DFT results

crystal & space group & case & experimental value & theory & remark & result \\
\hline
Sb4AlN3As2 & Cm, no. 8 & - & - & HSE06 & - & electronic density of states near the Fermi level (within about 0.2 eV) 0.090 states/eV per atom \\
SiGe(110) [F-43m]/InGaP2(100) [P-4m2] [zincblende (110)] heterojunction & - & - & - & r²SCAN+rVV10 with dielectric-dependent hybrid r²SCAN band edges & not checked against measurements & valence band offset Ev(film) − Ev(substrate) 0.64 eV; conduction band offset Ec(film) − Ec(substrate) -0.25 eV \\
In2S3 & I41/amd, no. 141 & Zn atom occupying an In lattice site (ZnIn), site 8e, (x, y, z) = (0, 0.25, 0.2), μ limit with the lowest defect E_form & - & r²SCAN with HSE06 band edges & - & ΔEf(q = +2) with the Fermi energy at the VBM 0.49 eV; ΔEf(q = 0) with the Fermi energy at the VBM 1.07 eV; ΔEf(q = -1) with the Fermi energy at the VBM 1.62 eV \\
Ag2ZnAl & P4/mmm, no. 123 & - & - & r2SCAN & - & imaginary dielectric function ε2 (interband only) at 0.5 eV 14; imaginary dielectric function ε2 (interband only) at 0.75 eV 20; imaginary dielectric function ε2 (interband only) at 1 eV 5.5; imaginary dielectric function ε2 (interband only) at 1.25 eV 8.8; imaginary dielectric function ε2 (interband only) at 1.5 eV 23; imaginary dielectric function ε2 (interband only) at 2 eV 25 \\
RhPd6Au & P4/mmm, no. 123 & - & - & r2SCAN & - & reflectance at a wavelength of 450 nm 67 %; reflectance at a wavelength of 550 nm 69 %; reflectance at a wavelength of 633 nm 72 %; reflectance at a wavelength of 650 nm 73 % \\
Mg8InSn4 & Pm-3m, no. 221 & 119Sn nuclear gamma resonance (NGR) spectrum & - & r2SCAN & - & mean IS (vs. CaSnO3 or SnO2) 1.90 mm/s \\
ordered Cs0.5Na0.5Br & P4/nmm, no. 129 & -0.75% biaxial strain parallel to (001) & - & TASK & - & calculated band gap Eg 7.2 eV \\
Na2AsPS4 & P1, no. 1 & - & - & PET-OMat-S (machine-learned potential) & - & θD^el 229.9 K \\
Cu2Se & P4212, no. 90 & - & Cu2Se (P21/c): formation enthalpy -59.31 kJ/mol (powder, 298.15 K, calorimetry) & r2SCAN & - & enthalpy of formation -0.1 eV/atom \\
D023 HfAl3 & - & - & a = 3.98 Å (ZrAl3 type (DO23), slightly Al-rich) & PBEsol & - & cell length a 3.970 Å; cell length c 17.047 Å \\
CuCoMn4S8 & F-43m, no. 216 & - & - & HSE06 & - & calculated single-spin-channel band gap 1.82 eV \\
Ti2SnO6 & Pnnm, no. 58 & - & - & r²SCANh & - & calculated smallest direct band-gap energy Eg,dir 3.20 eV; calculated Eg (with SOC) 3.21 eV; crystal density 5.27 g/cm^3; decomposition energy (negative if stable) 28 meV atom⁻¹ \\
Mg2Cu3P & P63/mmc, no. 194 & - & - & r2SCAN & - & reflection dip wavelength λ_dip 630 nm; dip reflectivity R_dip 50 % \\
La2Pt2In & P4/mbm, no. 127 & (100) slab, 3.9 Å thick & - & HSE06 & doubtful & workfunction 2.2 eV \\
Cs4AuBrF2 & I4/mmm, no. 139 & - & - & r²SCAN+rVV10 & - & minimum cesium–fluorine bond distance d_min 2.86 Å; minimum cesium–gold bond distance d_min 3.66 Å; minimum cesium–bromine bond distance d_min 3.66 Å \\
AgGa4Al3 & C2/m, no. 12 & - & - & r2SCAN & - & ε′(633 nm) -44; ε″(633 nm) 27 \\
a-Ga0.55In0.23Zn0.22Ox & - & - & - & r²SCAN+rVV10 & a learned potential made the glass & mean Born effective charge (BEC) on gallium atoms 2.93 e; mean Born effective charge (BEC) on indium atoms 3.20 e; mean Born effective charge (BEC) on oxygen atoms -2.03 e; mean Born effective charge (BEC) on zinc atoms 2.14 e \\
scheelite-type RbIO4 & - & - & - & r2SCAN & - & highest LO frequency of the IR-active modes 884 cm-1 \\
Na3B20 & Cmmm, no. 65 & - & - & r2SCAN & - & Drude plasma energy ħΩ_p 2.93 eV; Fermi velocity vF (rms) 6.10 ×10⁵ m/s; electrical resistivity times electron MFP 38.3 ×10⁻¹⁶ Ω m²; lowest free-carrier plasma energy 2.13 eV; ħω_p (max) 4.04 eV; ρ0λ along the best axis 24.8 ×10⁻¹⁶ Ω m² \\
Pd3Ag & I4/mmm, no. 139 & - & - & r2SCAN & - & D(EF) 1.04 per eV per atom \\
PbSnTe2 & R3m & interstitial H, in the growth that favours it most & - & r²SCAN+rVV10 with HSE06 band edges & further charges may be stable & midgap formation energy 0.96 eV \\
Sb(0001)/TiO2(001) (brookite structure) & - & - & - & r²SCAN+rVV10 with HSE06 band edges & - & n-type Schottky barrier 0.90 eV \\
CaPbF6 & Fm-3m, no. 225 & - & - & r2SCAN & - & K0 57 GPa \\
Ba2Ag3SnSb4 & P-4m2, no. 115 & - & - & r²SCAN+rVV10 & - & Sn 5p orbital occupancy per atom 2.6; Sb 5s orbital occupancy per atom 1.8; occupied Sb 5s band center relative to the Fermi level -9.46 eV; Sb 5p orbital occupancy per atom 4.0; occupied Sb 5p band center relative to the Fermi level -2.89 eV \\
Rh4AuZnGa2 & P4/mmm, no. 123 & - & - & r2SCAN & - & ε′(633 nm) -0.23; ε″(633 nm) 20 \\
Mg6NiO8 & Fm-3m & - & - & r²SCAN+U & - & Vzz at the Mg nucleus 0.80 ×10²¹ V/m²; quadrupole asymmetry parameter for magnesium 0.38; modulus of the magnesium nuclear quadrupole coupling e²Qq/h 3.85 MHz; maximum magnesium nuclear quadrupole resonance (NQR) frequency 1.12 MHz; Vzz at the Ni nucleus 0.00 ×10²¹ V/m² \\
LuAlTa2O8 & Cmmm, no. 65 & - & - & r2SCAN & - & harmonic average of the effective mass of holes over crystal directions 2.934 m₀ \\
Sc3SbTe2 & Immm & - & - & r²SCAN+rVV10 & - & elongation of the Wulff polyhedron 1; Wulff shape flatness 1.02; Wulff-shape surface energy Σγ_hkl A_hkl/ΣA_hkl 0.602 J/m2; formation energy of a 5 nm nanoparticle -1.130 eV/atom; sphericity Ψ of the equilibrium particle shape 0.82 \\
LaPd2AsP & P4/nmm, no. 129 & - & - & r2SCAN & - & imaginary dielectric function ε2 (interband only) at 3 eV 11; imaginary dielectric function ε2 (interband only) at 5 eV 7.6 \\
CsBiCl6 & R-3m, no. 166 & - & - & PET-MAD-S 1.6 (machine-learned potential) & - & enthalpy of formation -1.1 eV/atom \\
ordered In0.5Ga0.5Se & P3m1, no. 156 & [11-20]–[0001] shear strain: +1.5% & - & vdW-DF & - & strain energy per atom 0.126 meV atom⁻¹; shearing stress (τ) 0.074 GPa \\
NiPtO3 & R-3, no. 148 & - & - & r²SCAN+U & - & electron density-of-states effective mass 8.0 m₀; effective DOS Nc (T = 300 K) 5.7e+20 cm⁻³; energy separation to the next conduction band of the same spin 0.01 eV; hole eff. mass 9.7 m₀; hole DOS mass mdh 16 m₀; hole effective density of states (Nv) at 300 K 1.7e+21 cm⁻³ \\